{"formula": "anticotunnite Li2O", "case": "-0.75% uniaxial strain along [001]", "xc": "HSE06 hybrid DFT", "longest distance from O to its first shell of neighbours [Å]": 2.074, "mean transverse strain [%]": 0.137}
{"formula": "CuAl2Te3I", "sg": "Cm", "xc": "r2SCAN+rVV10", "energy above hull [meV/atom]": 23, "cohesive energy [eV/atom]": 3.42, "density [g/cm³]": 4.87, "formation energy with spin-orbit coupling [eV/atom]": -0.470}
{"formula": "Cd2GeP4", "sg": "Pnma", "case": "at 600 K", "xc": "r2SCAN meta-GGA", "lattice thermal conductivity within one 100 nm grain (a) [W/(m K)]": 0.88, "lattice thermal conductivity within one 100 nm grain (b) [W/(m K)]": 2.4, "lattice thermal conductivity within one 100 nm grain (c) [W/(m K)]": 1.2}
{"formula": "Y3Zr3NbN8 (yttrium zirconium niobium nitride)", "sg": "R-3m", "xc": "r2SCAN meta-GGA", "shear modulus [GPa]": 143, "Young's modulus [GPa]": 347, "Poisson ratio": 0.21, "density [g/cm³]": 6.10, "hydrostatic bulk modulus [GPa]": 201, "universal anisotropy index": 0.03}
{"formula": "CaMnIn4Se8", "sg": "R3m", "case": "Si substituting for In (6-fold site), 1 in 8", "xc": "HSE06 hybrid DFT", "remark": "doubtful: it includes the strain energy of another functional's geometry", "substitution energy [eV]": 1.61}
{"formula": "intermetallic Zr6MnSn2", "sg": "P-62m", "xc": "r2SCAN meta-GGA", "shear modulus [GPa]": 49.5, "Young's modulus [GPa]": 128, "Poisson ratio": 0.29, "density [g/cm³]": 7.02, "hydrostatic bulk modulus [GPa]": 98.7, "universal anisotropy index": 1.1}
{"formula": "HfMn2C2", "sg": "P-3m1", "xc": "r2SCAN meta-GGA", "largest atomic moment [μB]": 1.83, "magnetisation [T]": 0.00, "size of the spin polarisation at Fermi level [%]": 0.00, "lead of parallel spins over the best other order [meV per magnetic atom]": -42}
{"formula": "α-GeTe", "sg": "R3m", "case": "B on Te's site", "xc": "r2SCAN+rVV10 with HSE06 band edges", "transition level above valence band (0/-1) [eV]": 0.00, "transition level below conduction band (0/-1) [eV]": 0.72, "transition level above valence band (-1/-2) [eV]": 0.00, "transition level below conduction band (-1/-2) [eV]": 0.72, "transition level above valence band (-2/-3) [eV]": 0.01, "transition level below conduction band (-2/-3) [eV]": 0.72}
{"formula": "YZrIrO6 (yttrium zirconium iridium oxide)", "sg": "Pca21", "xc": "HSE06 hybrid DFT", "largest atomic moment [μB]": 0.67, "magnetisation [T]": 0.00, "lead of parallel spins over the best other order [meV per magnetic atom]": -39}
{"formula": "InAlSe2", "sg": "I4/mcm", "xc": "r2SCAN meta-GGA", "remark": "without scattering by electrons", "lattice thermal conductivity along a at 300 K by the Boltzmann equation in r2SCAN [W/(m K)]": 0.63, "lattice thermal conductivity along b at 300 K by the Boltzmann equation in r2SCAN [W/(m K)]": 0.63, "lattice thermal conductivity along c at 300 K by the Boltzmann equation in r2SCAN [W/(m K)]": 4.52, "mean lattice thermal conductivity with one isotope of each element at 300 K by the Boltzmann equation in r2SCAN [W/(m K)]": 1.94, "lattice thermal conductivity in its best direction at 300 K by the Boltzmann equation in r2SCAN [W/(m K)]": 4.52}
{"formula": "PtCu5", "sg": "Cm", "xc": "r2SCAN meta-GGA", "interband ε2 (0.5 eV)": 58, "interband ε2 (0.75 eV)": 28, "interband ε2 (1 eV)": 22, "interband ε2 (1.25 eV)": 24, "interband ε2 (1.5 eV)": 21, "interband ε2 (2 eV)": 19}
{"formula": "KYb(SO4)2", "sg": "P-1", "xc": "r2SCAN meta-GGA", "site moments (Yb) [μB]": 0.92}
{"formula": "Ni3B (nickel boride)", "sg": "Pnma", "experiment": "volume 9.48 Å³/atom (293 K, diffraction)", "xc": "HSE06 hybrid DFT", "volume [Å³ per atom]": 9.1}
{"formula": "MgZn2O3", "sg": "Immm", "experiment": "MgZn2O3 (alloy, P63mc): band gap 3.99 eV (film, optical transmission)", "xc": "r2SCAN0", "calculated band gap [eV]": 4.67}
{"formula": "Cd2HgBeS4 (cadmium mercury beryllium sulfide)", "sg": "Pmm2", "xc": "DFT (PBEsol)", "volume [Å³ per atom]": 21.7}
{"formula": "Mg2Pb2SnS5", "sg": "R3m", "case": "+2.4% uniaxial strain along [0001]", "xc": "HISS", "calculated smallest direct gap [eV]": 1.610, "energy relative to the unstrained cell [meV/atom]": 3.517, "uniaxial stress, positive in tension [GPa]": 2.134}